Simulation summary

compound & space group & case & method & remark & result & experiment \\
\hline
Ag2Al & P-62m & - & DFT (r2SCAN) & - & computed bandgap energy 0.00 eV & - \\
CeAgPb & P6_3mc & - & DFT (r2SCAN) & - & E_f -0.54 eV per atom & - \\
Sr2NBr (0001)/NbO2 (101) junction & - & - & r²SCAN+rVV10 with HSE06 band edges & - & ΔE_v (film relative to the substrate) -0.582 eV; ΔE_c (film relative to the substrate) 0.780 eV & - \\
WMoRu3Ag3 & Amm2 & - & DFT (r2SCAN) & - & D(E) averaged from about 0.2 eV below to about 0.2 eV above E_F 0.572 states/eV per atom & - \\
WO2F2 & Pmc2_1 & - & r²SCAN+rVV10 & - & average W Bader charge 3.26 e; average O Bader charge -1.03 e; average F Bader charge -0.60 e & - \\
Sb4Te3Se3 & Cm & - & r²SCAN + spin-orbit coupling & The undoped crystal's own electrons and holes change the coefficient by 10 μV/K or more up to 10¹⁸ per cm³ at 300 K, up to 10¹⁹ at 600 K and up to 10²⁰ at 900 K, and the second set's often at heavier doping and lower temperature too. Those values hang on the gap, and on giving electrons and holes the same relaxation time. r2SCAN usually makes a gap too narrow. HSE06 gives these bands a gap of 0.06 eV & 300 K intrinsic carrier concentration 6.1e+17 per cm³; 600 K intrinsic carrier concentration 3.6e+18 per cm³; 900 K intrinsic carrier concentration 1.3e+19 per cm³ & - \\
InAlSi2 & P4/mmm & - & DFT-PBEsol & - & min. optical phonon freq. at Γ (imag. as negative) 69.22 cm^-1 & - \\
SrMgAgAl2 & Imm2 & fixed SrMgInAl2 cell & DFT-PBEsol & - & D(E) averaged from about 0.2 eV below to about 0.2 eV above E_F 0.548 states/eV per atom; intraband plasma frequency ω_p (isotropic average) 5.142 eV; mean ρ_0 × λ over crystal directions 13.40 10⁻¹⁶ Ω m² & - \\
SrC2O2N2 & R3c & hydrogen interstitial & hybrid DFT (HSE06) & - & (1+/1-) defect level above the top of the valence band 3.44 eV; (1+/1-) defect level below the bottom of the conduction band 1.94 eV & - \\
La2GaSi3 & Pmm2 & - & DFT-PBEsol & - & min. optical phonon freq. at Γ (imag. as negative) 26.76 cm^-1; e-ph coupling constant 0.658; electron MFP at 300 K 4.118 nm & - \\
MgMn5Ti(PO4)6 & P1 & - & r²SCAN+U & - & N_V (300 K) 4.1e+20 per cm³; separation of the two highest valence bands in the VBM spin channel 0.45 eV; splitting between the highest spin-up and highest spin-down valence states 0.58 eV & - \\
YAgSn2S4 & P2/m & - & DFT (r2SCAN) & has imaginary modes & frequency of the most unstable phonon mode -58 cm^-1; maximum phonon frequency 286 cm^-1 & - \\
(101) Ag2GaAlSe4 surface & I-4 & terminated by Ag over Se, Ag, Se and Al, from the bulk band edges & r²SCAN+rVV10 & - & surface ionization potential (IP) 5.66 eV & - \\
FrH2PO2 & Pnma & - & DFT (r2SCAN) & - & shortest H–P distance 1.42 Å; shortest P–O distance 1.50 Å; shortest Fr–O distance 3.12 Å & - \\
Rb3AgMn2Cl9 & P-3m1 & - & DFT (r2SCAN) & - & Curie point temperature 331 K; T_MF 419 K; Weiss constant θ 419 K; total magnon bandwidth W_mag 72 meV & - \\
Sr2MnHfO6 & I4/m & temp. 300 K & r²SCAN+U & - & 50% thermal conductivity accumulation frequency at 100 nm grain size 154 cm^-1; 90% thermal conductivity accumulation frequency at 100 nm grain size 394 cm^-1 & - \\
Sr3InN3 & P6_3/m & - & DFT (r2SCAN) & - & Sr-site V_zz 9.83 ×10²¹ V/m²; η of the EFG at Sr 0.05; absolute value of the nuclear quadrupole coupling constant of strontium 72.5 MHz; highest nuclear quadrupole resonance frequency of strontium 12.1 MHz; In-site V_zz 30.7 ×10²¹ V/m²; η of the EFG at In 0.00 & - \\
Cs2NpCl6 & Fm-3m & - & MS-PBEl & - & E_f -1.91 eV per atom & Cs2NpCl6 (P-3m1): formation enthalpy -468.5 kcal/mol, or -2.257 eV/atom (298 K, solution calorimetry) \\
GaSe2 & P1 & substitutional bromine on the selenium site, 1a site at x = 0.5, y = 0.89, z = 0.24, growth conditions giving the lowest defect formation energy & r²SCAN+rVV10 with HSE06 band edges & - & energy of formation for net charge +1 with the electron chemical potential at the VBM 0.61 eV; energy of formation for net charge 0 with the electron chemical potential at the VBM 1.73 eV; energy of formation for net charge -1 with the electron chemical potential at the VBM 2.46 eV & - \\
Ca2Sn3O8 & C2/m & - & DFT (r2SCAN) & - & splitting of the top two valence bands 0.00 eV & - \\
Pb (100)/Pt (100) interface & - & - & r²SCAN+rVV10 & - & work of separation per unit area 3.13 J/m^2; shortest interatomic distance across the interface 2.61 Å; contact potential -1.85 eV & - \\
Sn2O3 & R-3 & temp. 300 K & r²SCAN+rVV10 & - & size of cubic forces relative to harmonic forces in per cent for classical thermal motion 16; percentage of the inverse lifetime of heat-carrying phonons due to four-phonon collisions 4; percentage of κ_lat carried by phonon coherences 1 & - \\
InLiSn & F-43m & - & OFR2 & - & volume 22.2 Å3/atom & volume 24.80 Å³/atom (diffraction) \\
Nb5WMn4 & P4/mmm & - & DFT (r2SCAN) & - & average Nb Bader charge 0.73 e; average W Bader charge -0.77 e; average Mn Bader charge -0.72 e & - \\
Pd5Zn2Al & I4/mmm & - & DFT (r2SCAN) & - & average interband ε₂ between 800 and 2500 nm 33 & - \\
MgMo2O2(PO4)2 & P1 & - & hybrid DFT (HSE06) & - & computed direct gap E_g^dir 1.97 eV & - \\
FeNi2Cu & I4/mmm & - & DFT (r2SCAN) & metallic, and in good metals electrons carry most of the heat & Pugh's ratio B/G 2.36; speed of sound (longitudinal) 5.88 km/s; shear sound velocity 3.06 km/s; mean sound speed 3.42 km/s; Debye temperature T_D 457 K; minimum phonon thermal conductivity 1.3 W m⁻¹ K⁻¹ & - \\
LaNbN2 & Pnma & - & DFT (r2SCAN) & - & number of 5d electrons per lanthanum atom in filled states 1.7; normalized first moment of the occupied La 5d projected density of states about E_F -3.30 eV; number of 4f electrons per lanthanum atom in filled states 0.2; normalized first moment of the occupied La 4f projected density of states about E_F -2.58 eV; number of 4d electrons per niobium atom in filled states 3.3; normalized first moment of the occupied Nb 4d projected density of states about E_F -3.62 eV & - \\
ThCr2Si2-type ScCo2Si2 & - & - & DFT (r2SCAN) & - & net magnetization 0.00 μ_B/atom & - \\
RbBa2US5 & Immm & - & r²SCAN+rVV10 & - & volume 31.9 Å3/atom & - \\
ScTiPd & P-62m & - & r²SCAN+rVV10 & - & D(E) averaged from about 0.2 eV below to about 0.2 eV above E_F 0.774 states/eV per atom & - \\
In4GaPAs4 & Imm2 & uniaxial [010] strain of -2.4% & r²SCAN+SOC & - & E(ε) − E(0) 4.389 meV per atom; applied uniaxial stress (σ > 0 for tension) -2.212 GPa & - \\